HfNiGa (P-62m), (0001)-plane biaxial strain: -1.5% / r²SCAN / near-Fermi-level density of states (DOS, window half-width ≈ 0.2 eV) 0.367 states/eV per atom / strain-induced change in total energy 4.874 meV/atom / mean in-plane stress σ∥ (positive = tensile) -2.366 GPa
CsIn(SO4)2 (P-3) / r²SCAN / Cs 5p orbital occupancy per atom 6.0 / occupied Cs 5p band center relative to the valence band maximum -5.24 eV / In 5s orbital occupancy per atom 0.5 / occupied In 5s band center relative to the valence band maximum -7.19 eV / In 5p orbital occupancy per atom 0.8 / occupied In 5p band center relative to the valence band maximum -5.87 eV
rock salt scandium mononitride / PBEsol / near-Fermi-level density of states (DOS, window half-width ≈ 0.2 eV) 0.031 states/eV per atom / G_VRH 166.4 GPa / VRH-averaged elastic modulus E 396.4 GPa / second-order elastic constant C11 429.4 GPa / second-order elastic constant C12 106.4 GPa / second-order elastic constant C44 169.7 GPa
zinc blende cuprous chloride / PBE / lattice parameter a 5.429 Å; vs experimental value: a = 5.41 Å (cF8)
triuranium silicide (I4/mcm) / MS-PBEl / average volume per atom 18.2 Å3/atom; vs experimental value: volume 19.77 Å³/atom (diffraction)
Fr4AmO4 (C2/m) / r2SCAN+rVV10 / electron DOS mass mde 4.2 mₑ / effective density of states in the conduction band at 300 K 2.2e+20 cm^-3 / ΔE to next CB (same spin) 0.32 eV / energy separation to the opposite-spin conduction band minimum 0.25 eV / effective mass of holes 1.5 mₑ / valence-band density-of-states effective mass 3.6 mₑ
Al2Se3 (Cc), As on Se's site, site 4a at 0.16 0.08 0.38 / r2SCAN+rVV10 with HSE06 band edges / unpaired electron number in the q = +1 state 0.00 / unpaired electron number in the q = 0 state 1 / unpaired electron number in the q = -1 state 0.00
ZrPd5 (C2/m) / r²SCAN / average QTAIM atomic volume of Zr 12.3 Å3 / average QTAIM atomic volume of Pd 16.4 Å3
Gd3AlO6 (Cmc2_1), 300 K / r²SCAN / κ_lat (a axis) 4.6 W m-1 K-1 / phonon thermal conductivity along b 3.7 W m-1 K-1 / c-axis lattice thermal conductivity 6.0 W m-1 K-1
CuIn2PS2 (I-4m2) / r²SCAN / arithmetic mean of the phonon frequencies 192 cm⁻¹ / TD derived from the average phonon frequency 369 K / largest phonon band gap 45 cm⁻¹ / E_ZPE 35.8 meV/atom / specific heat at constant volume at 298 K 0.352 J g⁻¹ K⁻¹
Ti2N2F (I4/mmm) / r²SCAN / crystallographic density Dx 4.51 g cm⁻³ / formation energy with respect to competing phases -27 meV/atom / atomisation energy per atom 6.28 eV atom⁻¹ / density of states at the Fermi energy 0.39 per eV per atom
CaP3 (C2/m) / r²SCAN / EFG tensor eigenvalue Vzz for Ca 2.28 ×10²¹ V/m² / EFG asymmetry parameter η at the Ca site 0.49 / Ca quadrupolar coupling magnitude 2.25 MHz / max. NQR freq. (Ca) 0.470 MHz